Al2CoIr (P4/mmm)
functional: r2SCAN
field gradient's asymmetry (Co): 0.00
quadrupole coupling size (Co): 6.69 MHz
highest NQR line (Co): 1.43 MHz
field gradient Vzz (Al): -1.04 ×10²¹ V/m²
field gradient's asymmetry (Al): 0.84

CuGaSe3Zn (Cm)
functional: HSE06+SOC
undoped Seebeck coefficient with scattering by density of states (600 K): -965 μV/K
undoped Seebeck coefficient with scattering by density of states (900 K): -639 μV/K

MoReS2Te2 (P3m1)
functional: r2SCAN+D3(BJ)
lattice constant a: 3.318 Å
lattice constant c: 26.52 Å

C7H7CoNO6 (C2/c)
functional: r2SCAN+rVV10
elastic constant (C44): 9.4 GPa
elastic constant (C55): 6.1 GPa
elastic constant (C66): 19.4 GPa
elastic constant (C15): 1.5 GPa
elastic constant (C25): -0.9 GPa
elastic constant (C35): 2.4 GPa

B2FeRe (Amm2)
functional: r2SCAN
net magnetic moment: 0.6 μB per atom

AgIrO6V (P-31c)
functional: r2SCAN
computed band gap: 0.0 eV

amorphous Ca40Al33Si27 oxide
functional: r2SCAN+rVV10
remark: a learned potential made the glass
density: 2.89 g/cm³

B2PbS4 (I422)
functional: PBEsol
bulk modulus: 53 GPa

Cs3O9PaU2 (P-3m1)
functional: r2SCAN shifted to the HSE06 gap
refractive index at long wavelengths: 2.03
electronic permittivity: 4.11
refractive index at 589 nm: 2.07
birefringence at long wavelengths: 0.000
birefringence at 589 nm: 0.000
Abbe number: 36

niobium(V) iodide (P-1)
functional: HSE06, corrected for spin-orbit coupling
computed band gap: 1.4 eV
observed: NbI5 (phase not stated): band gap = 1.0 eV

BaIn2Se4 (Fddd), point defect In_Ba, 8a site at (0.12, 0.12, 0.12)
functional: r2SCAN+rVV10 with HSE06 band edges
emission width at 300 K (electron capture at charge 0): 0.37 eV

HfSiO4 (I41/amd)
functional: Boltzmann equation in r2SCAN
ratio of the best direction's lattice thermal conductivity to the worst's at 300 K by the Boltzmann equation in r2SCAN: 1.15
lattice thermal conductivity in its worst direction at 300 K by the Boltzmann equation in r2SCAN: 19.34 W/(m K)
mean width of the phonons, as a share of their frequency, in r2SCAN at 300 K: 1.0 %
mean lattice thermal conductivity at 300 K by the Boltzmann equation in r2SCAN: 20.31 W/(m K)
observed: thermal conductivity = 13.3 W/(m K) (polycrystal, 97.6% dense, 303 K, laser flash and hot disk)